Compound, Space group, Case, Method, Remark, Result, observed
AgBPbO4, I-4, -, MACE-MPA-0 (machine-learned potential), -, formation energy per atom -1.31 eV per atom, -
In4SbBi3, P-43m, -, HSE06 hybrid DFT, without LO-TO splitting, ω_max(Γ) 162 cm^-1, -
P6_3mc MoN(10-10) on an I-4 ZnGa2Te4(100) substrate, -, -, r2SCAN+rVV10 with HSE06 band edges, this method failed a lab check: a barrier's change between two metals on one substrate, electron Schottky barrier 1.27 eV; hole Schottky barrier 0.272 eV, -
Nb4TiC4, I4/m, -, DFT (PBEsol), -, DOS near EF (about ±0.2 eV) 0.488 states/eV per atom; modulus of rigidity (Hill average) 156.3 GPa; VRH Young's modulus 386.0 GPa; elastic stiffness coefficient c11 448.8 GPa; elastic stiffness coefficient c12 123.5 GPa; elastic stiffness coefficient c13 123.5 GPa, -
ZrCu2K2Te4, C222, -, HSE06 hybrid DFT, -, theoretical minimum vertical gap between the valence and conduction bands 1.90 eV; theoretical Eg^SOC 1.72 eV; theoretical minimum direct band gap with spin-orbit coupling 1.88 eV, -
Nb4TaSi3, I4/mcm, -, r2SCAN meta-GGA, -, Nb quadrupolar coupling constant CQ (absolute value) 6.19 MHz; highest zero-field quadrupole resonance frequency of the Nb nuclei 1.03 MHz, -
PbGe2Se3, P2_1/m, -, vdW-DF2, doubtful: it includes the strain energy of another functional's geometry, formation energy per atom -0.17 eV per atom, -
Ge5SSeTe3, Cm, "+2% biaxial strain in the (001) plane, other dimensions held", DFT (PBEsol), -, ΔE vs. the undeformed cell 5.759 meV per atom; mean in-plane normal stress in the tension-positive convention 1.827 GPa, -
F-43m InAs(110) grown on R32 Ga7Te10(01-12), -, -, r2SCAN+rVV10, -, work of separation 0.580 J/m2; shortest nearest-neighbour distance across the interface 2.41 Å; interfacial dipole energy -0.213 eV, -
Ti2FeCsO6, C2/c, -, r2SCAN+U shifted to the HSE06 gap, -, static refractive index n(0) 1.92; ion-clamped dielectric constant 3.70; n(589 nm) 1.98; optical anisotropy Δn in the long-wavelength limit 0.091; birefringence at 589 nm 0.107; Abbe value 21, -
Ir3Rh3Ta2, Pmmm, -, r2SCAN meta-GGA, -, shortest Ta–Ir bond length 2.73 Å; shortest Rh–Ir bond length 2.74 Å; dNN(Rh–Rh) 2.74 Å, -
OsYBa2O6, Fm-3m, osmium-189 Mössbauer spectra, r2SCAN meta-GGA, -, Os Mössbauer isomer shift with respect to the ¹⁸⁹Ir source -0.16 mm/s, -
InPdGd, P-62m, -, r2SCAN meta-GGA, -, shear modulus 34 GPa; elastic modulus 91 GPa, -
Ru3Sr2O10, P-1, -, GW (G₀W₀@r2SCAN), -, quasiparticle renormalization factor Z at the VBM 0.67; quasiparticle weight at the conduction band minimum 0.65, -
Mg2Ni3Sb, R-3m, -, r2SCAN meta-GGA, -, worst-axis ρ0λ 19.8 ×10⁻¹⁶ Ω m², -
B20 MnSi, P213, -, PBE0, -, average volume per atom 13.1 Å³ per atom, volume 11.82 Å³/atom (diffraction)
VCaSi2O7, C2, -, r2SCAN+U, -, B/G 2.07; P-wave velocity VP 8.67 km s⁻¹; transverse wave speed cT 4.70 km s⁻¹; average elastic wave velocity vm 5.24 km s⁻¹; Debye temperature (ΘD) 697 K; minimum phonon thermal conductivity 2.0 W/m-K, -
Sr2Eu(PO4)2, R-3m, -, HSE06 hybrid DFT, -, theoretical minimum vertical gap between the valence and conduction bands 3.42 eV, -
InAl3P3As, Pmm2, at 1.5 GPa, DFT (PBEsol), -, theoretical direct band gap 1.407 eV, -
TcK2CsBr8, P2/m, -, r2SCAN+rVV10, -, average volume per atom 31.8 Å³ per atom, -
SnInCu2Ni2, I4mm, -, vdW-DF2, -, average volume per atom 16.9 Å³ per atom, -
Sn2PtSr, Cmcm, -, r2SCAN meta-GGA, -, density of states at the Fermi level with spin-orbit coupling 0.40 per eV per atom, -
Al4AuPt, P4/mmm, -, r2SCAN meta-GGA, -, theoretical band-gap energy 0.00 eV, -
amorphous Si–N (42.9 at.% Si and 57.1 at.% N), -, Ni_i defect, HSE06 hybrid DFT, this method missed its lab check in oxides; a learned potential made the glass; only 2 of 6 sites gave a value, "1σ site-to-site variation in the vertical trap level above EV, charge state change +1 to 0 0.26 eV", -